Calculated properties

| formula | symmetry | case | theory | result | experiment |
|---|---|---|---|---|---|
| BaV<sub>2</sub>Sb<sub>2</sub> | Pmm2, No. 25 | - | r²SCAN | ρ 5.66 g/cm³; E<sub>compound</sub> − E<sub>competing</sub> phases 152 meV atom⁻¹; E<sub>coh</sub> 3.81 eV atom⁻¹; DOS at the Fermi level 0.53 per eV per atom | - |
| CdSn<sub>5</sub>Te<sub>6</sub> | C2/m, No. 12 | +1% equibiaxial strain in (001) | r²SCAN | distance from tin to the furthest atom in its first coordination sphere 3.235 Å; out-of-plane strain normal to (001) -1.042 % | - |
| MgHfWO<sub>6</sub> | P4<sub>2</sub>nm, No. 102 | T = 300 K | r²SCAN | 50% quantile of the κ<sub>L</sub>-weighted phonon frequency distribution for a 100 nm grain size 78 cm^-1; 90% quantile of the κ<sub>L</sub>-weighted phonon frequency distribution for a 100 nm grain size 238 cm^-1 | - |
| NbW2Pt2Al4 | C222 | at 4 GPa | HSE06 | calculated bandgap energy 0.00 eV | - |
| W<sub>4</sub>Cr<sub>2</sub>Al<sub>3</sub>C<sub>3</sub> | C2/c, No. 15 | - | r²SCAN | enthalpy of formation -0.06 eV atom⁻¹ | - |
| CaBiPuO6 | P-31c | - | r²SCAN | cell volume per atom 15.2 Å3/atom | - |
| YScO2Se | P21/m | Mn on Sc's site, in the growth that favours it most | r²SCAN with HSE06 band edges | formation energy at the VBM for charge state +4 1.85 eV; formation energy at the VBM for charge state +3 1.92 eV; formation energy at the VBM for charge state -1 2.45 eV | - |
| Sr3LaCu4O8 | Pmc21 | - | r²SCAN | single-crystal elastic constant C44 60.6 GPa; single-crystal elastic constant C55 43.9 GPa; single-crystal elastic constant C66 45.6 GPa | - |
| Nd2O2Se | P-3m1 | at 600 K | r²SCAN | third- to second-order force ratio F<sub>3</sub>/F<sub>2</sub> in percent at classical thermal displacements 21; 100 × τ<sub>4ph</sub>⁻¹/τ<sub>total</sub>⁻¹ for heat-carrying modes 10; coherences' conductivity κ<sub>C</sub> as a percentage of total lattice thermal conductivity 3 | - |
| Er<sub>3</sub>AmS<sub>6</sub> | P2<sub>1</sub>/m, No. 11 | - | r²SCAN | Er–S nearest-neighbor distance 2.63 Å; Am–S nearest-neighbor distance 2.85 Å | - |
| MoSb<sub>2</sub>O<sub>6</sub> | P-1, No. 2 | (1 -1 0) slab, top layer O, then MoSb<sub>2</sub>, O and 2 O, from the bulk band edges | HSE06 | CBM depth below vacuum 4.54 eV | - |
| Ti<sub>6</sub>CBi | R-3m, No. 166 | - | r²SCAN | cell volume per atom 16.8 Å3/atom | - |
| HgInBF<sub>4</sub> | C2/m, No. 12 | - | r²SCAN+rVV10 | hole effective mass at 28° from the c* axis 0.19 m₀; b-axis hole mass m<sub>h</sub>,b 0.35 m₀; hole effective mass along a direction 6° from [10−1] 27 m₀ | - |
| InO(OH) (indium oxyhydroxide) | Pmn2<sub>1</sub>, No. 31 | (0 1 0) slab | r²SCAN | γ<sub>surf</sub> 0.86 J/m² | - |
| AlTa<sub>3</sub>Te<sub>6</sub> | Pnma, No. 62 | - | r²SCAN+rVV10 | Al–Te nearest-neighbor distance 2.70 Å; Ta–Te nearest-neighbor distance 2.74 Å | - |
| Na<sub>4</sub>NpO<sub>5</sub> | I4/m, No. 87 | - | r²SCAN+rVV10 | cell volume per atom 12.6 Å3/atom | volume 13.10 Å³/atom (298 K, diffraction) |